First-principles data

body-centered cubic K by PBEsol (remark: doubtful) => mean linear thermal expansion coefficient at 300 K 63.05 10⁻⁶/K, mean Grüneisen parameter at 300 K 1.197, heat capacity at constant pressure at 300 K 27.06 J/(mol K), entropy at 298.15 K 62.31 J/(mol K); vs experiment: linear thermal expansion coefficient = 83 10⁻⁶/K (bcc, 293 K), Grüneisen parameter = 1.37 (298 K), heat capacity = 29.2 J/(mol K) (298 K), standard entropy = 64 J/(mol K) (Na type (bcc), 298 K)
rock-salt NaBr by PET-OMAD-S (machine-learned potential) => mean linear thermal expansion coefficient at 300 K 40.68 10⁻⁶/K, mean Grüneisen parameter at 300 K 1.658, heat capacity at constant pressure at 300 K 51.56 J/(mol K), entropy at 298.15 K 86.88 J/(mol K); vs experiment: linear thermal expansion coefficient = 43 10⁻⁶/K (NaCl type), Grüneisen parameter = 1.55 (NaCl structure, high-temperature limit), heat capacity = 51.46 J/(mol K) (rock salt, 295 K), standard entropy = 86.82 J/(mol K) (single crystal, 298.15 K, low-temperature calorimetry)
B1 SrO by PBE => mean linear thermal expansion coefficient at 300 K 14.31 10⁻⁶/K, mean Grüneisen parameter at 300 K 1.700, heat capacity at constant pressure at 300 K 46.26 J/(mol K), entropy at 298.15 K 56.92 J/(mol K); vs experiment: linear thermal expansion coefficient = 13.9 10⁻⁶/K (293 to 1473 K), Grüneisen parameter = 1.694 (rock salt, 298 K, thermodynamic, from expansion, bulk modulus and heat capacity), heat capacity = 45 J/(mol K) (298.15 K, evaluated compilation), standard entropy = 54.4 J/(mol K) (298.15 K, evaluated compilation)
Al4RuCo3 (Im-3m, #229) by PET-OMAD-S (machine-learned potential) => mean linear thermal expansion coefficient at 300 K 8.963 10⁻⁶/K, mean Grüneisen parameter at 300 K 1.642, heat capacity at constant pressure at 300 K 175.36 J/(mol K), entropy at 298.15 K 175.36 J/(mol K)
Al (Fm-3m) by PBEsol => mean linear thermal expansion coefficient at 300 K 19.82 10⁻⁶/K, mean Grüneisen parameter at 300 K 2.055, heat capacity at constant pressure at 300 K 23.91 J/(mol K), entropy at 298.15 K 27.00 J/(mol K); vs experiment: linear thermal expansion coefficient = 23 10⁻⁶/K (293 K, selected literature value), Grüneisen parameter = 2.17 (fcc), heat capacity = 24.8 J/(mol K) (fcc), standard entropy = 28.3 J/(mol K) (298.15 K, evaluated compilation)
rutile SnO2 (P42/mnm) by PBEsol => mean linear thermal expansion coefficient at 300 K 3.727 10⁻⁶/K, mean Grüneisen parameter at 300 K 0.815, heat capacity at constant pressure at 300 K 56.64 J/(mol K), entropy at 298.15 K 55.20 J/(mol K); vs experiment: linear thermal expansion coefficient = 4.19 10⁻⁶/K (tetragonal, 298 to 1273 K), Grüneisen parameter = 0.892 (rutile, 298 K, thermodynamic, from measured expansion, bulk modulus and heat capacity), heat capacity = 52.59 J/(mol K) (cassiterite, 298 K), standard entropy = 49.04 J/(mol K) (298.15 K)
alpha-Cr by PBEsol => mean linear thermal expansion coefficient at 300 K 6.308 10⁻⁶/K, mean Grüneisen parameter at 300 K 1.616, heat capacity at constant pressure at 300 K 22.55 J/(mol K), entropy at 298.15 K 22.11 J/(mol K); vs experiment: linear thermal expansion coefficient = 6.2 10⁻⁶/K (298 K, wrought), Grüneisen parameter = 0.9, heat capacity = 23.3 J/(mol K) (bcc, 298 K), standard entropy = 23.62 J/(mol K) (bcc, 298 K)
GaP, at 2 GPa by PBEsol => mean linear thermal expansion coefficient at 300 K 4.119 10⁻⁶/K, heat capacity at constant pressure at 300 K 43.42 J/(mol K), entropy at 298.15 K 51.92 J/(mol K); vs experiment: GaP (F-43m) at ambient pressure: heat capacity = 44.2 J/(mol K) (300 K); GaP (cubic, F-43m) at ambient pressure: standard entropy = 52.3 J/(mol K) (298 K); GaP (zincblende, F-43m): linear thermal expansion coefficient = 5.3 10⁻⁶/K (single crystal, 300 K, n-type, 1-8e16 cm-3)
B1 KF by PBEsol => mean linear thermal expansion coefficient at 300 K 33.45 10⁻⁶/K, mean Grüneisen parameter at 300 K 1.617, heat capacity at constant pressure at 300 K 49.54 J/(mol K), entropy at 298.15 K 66.54 J/(mol K); vs experiment: linear thermal expansion coefficient = 34.8 10⁻⁶/K (300 K), Grüneisen parameter = 1.45 (298 K, thermal expansion), heat capacity = 49.1 J/(mol K) (298 K), standard entropy = 66.6 J/(mol K) (298 K)
BeAu (Pm-3m) by PET-OMAD-S (machine-learned potential) => mean linear thermal expansion coefficient at 300 K 17.81 10⁻⁶/K, mean Grüneisen parameter at 300 K 2.746, heat capacity at constant pressure at 300 K 47.16 J/(mol K), entropy at 298.15 K 70.44 J/(mol K)
SrCaS2 (P4/mmm) by LDA => mean linear thermal expansion coefficient at 300 K 12.85 10⁻⁶/K, mean Grüneisen parameter at 300 K 1.481, heat capacity at constant pressure at 300 K 94.72 J/(mol K), entropy at 298.15 K 122.40 J/(mol K)
AuPt3 (Pm-3m, #221) by PET-OMAD-S (machine-learned potential) => mean linear thermal expansion coefficient at 300 K 8.656 10⁻⁶/K, mean Grüneisen parameter at 300 K 2.381, heat capacity at constant pressure at 300 K 98.72 J/(mol K), entropy at 298.15 K 165.28 J/(mol K)
NbHfC2 (P4/mmm, #123) by PBEsol => mean linear thermal expansion coefficient at 300 K 5.585 10⁻⁶/K, mean Grüneisen parameter at 300 K 1.794, heat capacity at constant pressure at 300 K 75.48 J/(mol K), entropy at 298.15 K 73.28 J/(mol K)
Cu by LDA => mean linear thermal expansion coefficient at 300 K 13.23 10⁻⁶/K, mean Grüneisen parameter at 300 K 2.049, heat capacity at constant pressure at 300 K 24.11 J/(mol K), entropy at 298.15 K 30.72 J/(mol K); vs experiment: linear thermal expansion coefficient = 17 10⁻⁶/K (annealed), Grüneisen parameter = 1.96 (fcc, 298 K, from expansion, compressibility and heat capacity), heat capacity = 24.5 J/(mol K) (fcc, 293 K), standard entropy = 33.2 J/(mol K) (298 K)
B2 AuY (Pm-3m, #221) by PBEsol => mean linear thermal expansion coefficient at 300 K 13.59 10⁻⁶/K, mean Grüneisen parameter at 300 K 2.118, heat capacity at constant pressure at 300 K 51.16 J/(mol K), entropy at 298.15 K 101.58 J/(mol K)
rock-salt HfN (Fm-3m) by PBE => mean linear thermal expansion coefficient at 300 K 6.785 10⁻⁶/K, mean Grüneisen parameter at 300 K 1.923, heat capacity at constant pressure at 300 K 40.90 J/(mol K), entropy at 298.15 K 46.14 J/(mol K); vs experiment: linear thermal expansion coefficient = 6.9 10⁻⁶/K (cubic B1, 273 to 1273 K), heat capacity = 40.4 J/(mol K), standard entropy = 45.66 J/(mol K) (298 K)
AlB2-type HfB2 (P6/mmm) by PBEsol => mean linear thermal expansion coefficient at 300 K 4.685 10⁻⁶/K, mean Grüneisen parameter at 300 K 1.365, heat capacity at constant pressure at 300 K 48.30 J/(mol K), entropy at 298.15 K 41.34 J/(mol K); vs experiment: linear thermal expansion coefficient = 5.73 10⁻⁶/K (hexagonal, ceramic), heat capacity = 11.89 cal/(mol K) (293 K), standard entropy = 10.2 cal/(mol K) (298 K)
Al4Sb3As (P-43m) by PET-OMAD-S (machine-learned potential) => mean linear thermal expansion coefficient at 300 K 4.106 10⁻⁶/K, mean Grüneisen parameter at 300 K 0.491, heat capacity at constant pressure at 300 K 181.44 J/(mol K), entropy at 298.15 K 254.56 J/(mol K)
cubic ZrN by PET-OMAD-S (machine-learned potential) => mean linear thermal expansion coefficient at 300 K 6.818 10⁻⁶/K, mean Grüneisen parameter at 300 K 1.773, heat capacity at constant pressure at 300 K 39.70 J/(mol K), entropy at 298.15 K 38.60 J/(mol K); vs experiment: linear thermal expansion coefficient = 7.24 10⁻⁶/K (293 to 1373 K, 4.4% porosity), heat capacity = 39.6 J/(mol K) (rock salt), standard entropy = 38.9 J/(mol K) (298 K)
zinc-blende CdSe (F-43m, #216) by PBEsol => mean linear thermal expansion coefficient at 300 K 3.823 10⁻⁶/K, mean Grüneisen parameter at 300 K 0.426, heat capacity at constant pressure at 300 K 48.18 J/(mol K), entropy at 298.15 K 86.06 J/(mol K); vs experiment: CdSe (P63mc): linear thermal expansion coefficient = 3.8 10⁻⁶/K (300 K); CdSe (hexagonal, P63mc): standard entropy = 83.3 J/(mol K) (298 K); CdSe (wurtzite, P63mc): heat capacity = 49.4 J/(mol K) (300 K)
HfTiH4 (P4/mmm) by PBEsol => mean linear thermal expansion coefficient at 300 K 5.475 10⁻⁶/K, mean Grüneisen parameter at 300 K 1.211, heat capacity at constant pressure at 300 K 57.678 J/(mol K), entropy at 298.15 K 67.80 J/(mol K)
Sc3YB8 (P6/mmm, #191) by PBEsol => mean linear thermal expansion coefficient at 300 K 5.833 10⁻⁶/K, mean Grüneisen parameter at 300 K 1.247, heat capacity at constant pressure at 300 K 202.3 J/(mol K), entropy at 298.15 K 146.5 J/(mol K)
fcc Ca by PET-OMAD-S (machine-learned potential) => mean linear thermal expansion coefficient at 300 K 21.02 10⁻⁶/K, mean Grüneisen parameter at 300 K 1.120, heat capacity at constant pressure at 300 K 24.82 J/(mol K), entropy at 298.15 K 41.71 J/(mol K); vs experiment: linear thermal expansion coefficient = 22.3 10⁻⁶/K (273 to 673 K), Grüneisen parameter = 1.14 (fcc), heat capacity = 25.31 J/(mol K) (α, fcc, 298 K), standard entropy = 42.54 J/(mol K) (298.15 K, assessed calorimetry)
ordered Al0.5In0.5P (P-4m2, #115) by PBEsol => mean linear thermal expansion coefficient at 300 K 3.658 10⁻⁶/K, mean Grüneisen parameter at 300 K 0.531, heat capacity at constant pressure at 300 K 43.42 J/(mol K), entropy at 298.15 K 53.38 J/(mol K)